{"formula": "Ra2GeO4", "sg": "I4/mmm", "case": "(100) surface, 10.1 Å film", "xc": "r²SCAN", "calculated smallest direct gap [eV]": 1.845}
{"formula": "h-boron nitride", "sg": "P6_3/mmc", "xc": "r²SCAN0", "calculated smallest direct gap [eV]": 7.109, "measured": "BN (hexagonal (layered), P63/mmc): smallest direct gap 6.42 eV (film, 300 K, photocurrent excitation spectroscopy)"}
{"formula": "trigonal ordered Mg0.5Hg0.5S0.25Se0.75", "sg": "P3m1", "xc": "r²SCAN+rVV10", "calculated smallest direct gap [eV]": 0.442}
{"formula": "MgBeSn2As4", "sg": "I-4", "xc": "SCAN0", "calculated smallest direct gap [eV]": 1.929}